DFT results

We ran r2SCAN meta-GGA on Cu8Ge2As in Immm, #71 and found that its As NQCC (absolute value) is 62.8 MHz and its position of the highest-frequency peak in the arsenic NQR spectrum is 32.4 MHz.
We ran HSE06 hybrid DFT on SrPt2Zn3 in P6/mmm and found that its lowest Γ-point phonon frequency excluding acoustic modes (imaginary reported as negative) is 80.80 cm^-1.
We ran r2SCAN+rVV10 on SnGe7Te8 in R3m, #160 and found that its K0 is 36 GPa.
When NpCl3 in P63/m, #176 is calculated with revM06, the maximum local spin moment is 3.984 Bohr magnetons.
We ran r2SCAN+U on Sr4FeMoO8 in C2/m, #12 and found that its shear modulus μ is 69.3 GPa, its modulus of elasticity in tension is 177 GPa, its Poisson ratio (ν) is 0.28, its density ρ is 5.37 g cm⁻³, its incompressibility K is 133 GPa and its universal anisotropy index A^U is 0.08.
When Ba3Ta5O15 in P4/mbm is calculated with r2SCAN meta-GGA (remark: has imaginary modes; without LO-TO splitting), the top zone-centre optical mode is 849 cm^-1.
We ran r2SCAN meta-GGA on BaAlSiH in P3m1, #156 (remark: signs depend on the cell's orientation) and found that its piezoelectric coefficient d15 is 3.2 pC/N, its piezoelectric coefficient d22 is 1.5 pC/N, its piezoelectric coefficient d31 is -1.1 pC/N and its piezoelectric coefficient d33 is -3.2 pC/N.
When K3P2 in C2/c is calculated with HSE06 hybrid DFT, the maximum absolute site-projected moment within P spheres is 0.15 Bohr magnetons.
We ran r2SCAN meta-GGA on LaMnSi2 in Pnma, #62 and found that its ωp is 1.63 eV, its √⟨v_F²⟩ is 2.15 ×10⁵ m/s, its interconnect figure of merit ρλ is 42.6 ×10⁻¹⁶ Ω m², its lowest free-carrier plasma energy is 1.43 eV, its Drude plasma energy (maximum over directions) is 1.94 eV and its best-axis ρλ is 32.0 ×10⁻¹⁶ Ω m².
When TlAgBiBr6 in P-31c is calculated with r2SCAN+rVV10, the L* is 47, the CIE a* is 1, the color parameter b* is -5 and the CIE 1976 a,b chroma is 5.
When C14H12F2MnO6 in P21/c, #14 is calculated with HSE06 hybrid DFT, the calculated Eg (monolayer) is 3.90 eV.
When Ta3As in I-4 is calculated with r2SCAN meta-GGA, the Ta–As nearest-neighbor distance is 2.60 Å.
We ran r2SCAN meta-GGA on MgCu4Sn-type NdMgNi4 and found that its electronic density of states at the Fermi level N(EF) is 0.56 per eV per atom.
We ran DFT (PBEsol) on FeCoPtNi in P2/m, #10 (ε_biax = +2% in the (100) plane, all other strains zero) and found that its mean nearest-neighbour distance is 2.557 Å, its shortest Co nearest-neighbour distance is 2.557 Å and its largest Co–ligand distance in the first coordination shell is 2.686 Å.
When PuBr3·6H2O in P2/c is calculated with r2SCAN+rVV10, the n(H 1s) per atom summed over filled states is 0.4, the occupied H 1s band center relative to the valence band maximum is -9.05 eV, the n(Br 4p) per atom summed over filled states is 5.5 and the occupied Br 4p band center relative to the valence band maximum is -2.79 eV.
When Li2GdSiO3N in Cm, #8 is calculated with r2SCAN+U, at the ground state's structure, the estimated energy separation from the Ce³⁺ 5d state to the conduction band minimum is 0.79 eV.
When a sheet of InGaSSe in P3m1 (4 layers) is calculated with r2SCAN+D3(BJ), the cleavage energy Ecl is 0.28 J m-2.
We ran r2SCAN+rVV10 with HSE06 band edges on cubic AlSb(100) contacted by cubic YSe(100) (remark: this method failed a lab check: a barrier's change between two metals on one substrate) and found that its Ec − EF at the interface is 0.843 eV and its EF − Ev at the interface is 0.711 eV.
When SrPb3Te4 in Cmmm is calculated with PET-OMat-S (machine-learned potential), the GH is 18.99 GPa, the VRH Young's modulus is 48.47 GPa, the Poisson's ratio (Hill) is 0.276, the longitudinal sound speed in the polycrystalline material is 2.963 km s⁻¹, the polycrystalline transverse sound velocity is 1.647 km s⁻¹ and the Debye temperature from elastic wave velocities is 165.2 K.
When Sc2Te3 in Fddd, #70 is calculated with r2SCAN+rVV10, the √⟨u²⟩ per Cartesian component for Sc at 0 K is 0.050 Å and the √⟨u²⟩ per Cartesian component for Te at 0 K is 0.039 Å.
We ran r2SCAN meta-GGA on Hf3Ni5 in Cmcm, #63 and found that its mean Bader effective charge QB of Hf is 1.59 e and its mean Bader effective charge QB of Ni is -0.95 e.
When ZrSiO4 (I41/amd) is measured, the volume is 10.91 Å³/atom (diffraction). We ran DFT (PBEsol) on ZrSiO4 in I41/amd, #141 and found that its mean atomic volume is 10.9 Å^3/atom.
We ran DFT (PBEsol) on the (100) facet of CaCo2Si2N in I4/mmm, #139 (3.7 Å thick film) and found that its DOS within ~0.2 eV of EF is 0.802 states/eV per atom and its maximum local spin moment is 0.675 Bohr magnetons.
When Cu2CoTe3 in C2/m, #12 is calculated with r2SCAN meta-GGA, the ρλ along the worst axis is 72.2 ×10⁻¹⁶ Ω m².
When Ba2SrTi3O9 in Cmm2, #35 is calculated with HSE06 hybrid DFT, the calculated direct band gap is 3.64 eV and the bandgap calculated with spin–orbit coupling (SOC) is 3.32 eV.
We ran r2SCAN meta-GGA on BaYCo4P4 in P4/mmm (at 3 GPa) and found that its lattice constant a is 3.711 Å, its lattice parameter c is 11.02 Å, its density ρ is 6.412 g cm⁻³, its mean nearest-neighbour distance is 2.374 Å and its ⟨dNN⟩ (Co site, 4-fold coordination) is 2.200 Å.
When K3Pu2HfSe6 in C2/m, #12 is calculated with r2SCAN+rVV10, the ρλ along the worst axis is 541 ×10⁻¹⁶ Ω m² and the transport spin polarization is 100 %.
We ran r2SCAN+rVV10 on Cs2LiGaAs2 in Ibam, #72 and found that its mean atomic volume is 28.6 Å^3/atom.
We ran r2SCAN+U on Fr2Np2O7 in C2/m, #12 and found that its hull distance is 0.0 meV per atom and its density ρ is 7.75 g cm⁻³.
When CsMnTe2 in P-1 is calculated with r2SCAN meta-GGA, the maximum local spin moment is 4.050 Bohr magnetons.
We ran r2SCAN+rVV10 with HSE06 band edges on P-6m2 TaN(10-11) on Pnma SnS(100) (remark: this method failed a lab check: a barrier's change between two metals on one substrate) and found that its Ec − EF at the interface is -0.10 eV and its EF − Ev at the interface is 1.33 eV.
We ran the Bethe-Salpeter equation for an X-ray absorption spectrum (on r2SCAN's bands) on OF2 in Aea2, #41 and found that its BSE-calculated cross-section σ at the first peak of the oxygen K-edge NEXAFS spectrum is 10.64 Mb.